Computed values

[r²SCAN] tetragonal SrIr2As2 (space group I4/mmm, tetragonal): second-order elastic constant C33 = 110.9 GPa, second-order elastic constant C44 = 4.22 GPa, isotropic Poisson ratio (VRH) = 0.382
[vdW-DF-cx] tetragonal CsPb2Br5: incompressibility = 17 GPa [experiment: bulk modulus 11.5 GPa (tetragonal layered, high-pressure diffraction)]
[PBEsol] triclinic ScPOTeSe2 (space group P1, triclinic), on the lattice of AlPOTeSe2: lowest ω_opt(Γ) (< 0 if imaginary) = 43.79 cm⁻¹
[r²SCAN + SOC] BiAsSe3 (space group R3m), holes (remark: The undoped crystal's own electrons and holes change the coefficient by 10 μV/K or more up to 10¹⁹ per cm³ at 600 K and up to 10²⁰ at 900 K, and the second set's often at heavier doping and lower temperature too. Those values, of which some even have their sign reversed, hang on the gap, and on giving electrons and holes the same relaxation time. r2SCAN usually makes a gap too narrow. HSE06 gives these bands a gap of 0.46 eV): Seebeck coefficient α for a doping density of 1e+19/cm³ at 600 K = 411 uV/K, Seebeck coefficient α for a doping density of 1e+20/cm³ at 600 K = 255 uV/K, Seebeck coefficient α for a doping density of 1e+21/cm³ at 600 K = 93 uV/K
[r²SCAN] Fe2VSi (space group Ama2): incompressibility = 157 GPa
[LDA] tetragonal Cs2CaCl2I2(100) surface (space group I4/mmm, tetragonal), 13.5 Å film: CBM depth below vacuum = 2.0 eV
[r²SCAN+rVV10] orthorhombic BaRh2Bi2 (space group Fddd, orthorhombic): worst-axis ρ0λ = 43.3 ×10⁻¹⁶ Ω m²
[r²SCAN] orthorhombic Y4CoGe8 (space group Pmm2, orthorhombic): net spin moment = 0.0 μB/atom
[r²SCAN] tetragonal SrMgZn2O4 (space group I-42m, tetragonal): calculated bandgap energy = 2.0 eV
[r²SCAN+rVV10] K2Cu2Te5 (space group Cmcm): cell volume per atom = 29 Å^3/atom
[DD-RSH-CAM] KLi4NbO5 (space group P-1), O vacancy, site 2i at 0.42 0.71 0.87: double donor level (+/2+) above Ev = 4.53 eV, double donor level (+/2+) below Ec = 3.08 eV, donor level (0/+) above Ev = 4.76 eV, donor level (0/+) below Ec = 2.85 eV, acceptor level (−/0) above Ev = 6.03 eV, acceptor level (−/0) below Ec = 1.58 eV
[r²SCAN] monoclinic Sr2GaTaO6 (space group C2/m, monoclinic), at 600 K: wavenumber below which vibrational modes carry 50% of the heat current = 132 cm⁻¹, wavenumber below which vibrational modes carry 90% of the heat current = 383 cm⁻¹
[r²SCAN+rVV10] monoclinic Rb3CeHo2S6 (space group C2/m, monoclinic): μ_Ce (excl. Ho 4f moments) = 0.99 Bohr magnetons
[r²SCAN] tetragonal Pd9CuAu2 (space group P4/mmm, tetragonal): Pd spin moment magnitude (with SOC) = 0.13 Bohr magnetons, total spin mag. moment incl. SO coupling = 1.18 μB per formula unit
[r²SCAN+rVV10] triclinic C6H12N2O4Pd (space group P-1, triclinic): mean atoms-in-molecules (AIM) basin volume for N = 11.1 Å3, mean atoms-in-molecules (AIM) basin volume for H = 5.0 Å3, mean atoms-in-molecules (AIM) basin volume for Pd = 17.7 Å3, mean atoms-in-molecules (AIM) basin volume for C = 7.0 Å3, mean atoms-in-molecules (AIM) basin volume for O = 15.6 Å3
[r²SCAN] trigonal Co2Cu3In5 (space group P3m1, trigonal), at 16 GPa: cell length a = 2.919 Å, unit-cell parameter c = 20.78 Å, ρ_calc = 9.561 g/cm^3, mean nearest-neighbor separation = 2.568 Å, shortest Cu–X distance (X in the first shell) = 2.384 Å, longest Cu bond length in the first coordination shell = 2.637 Å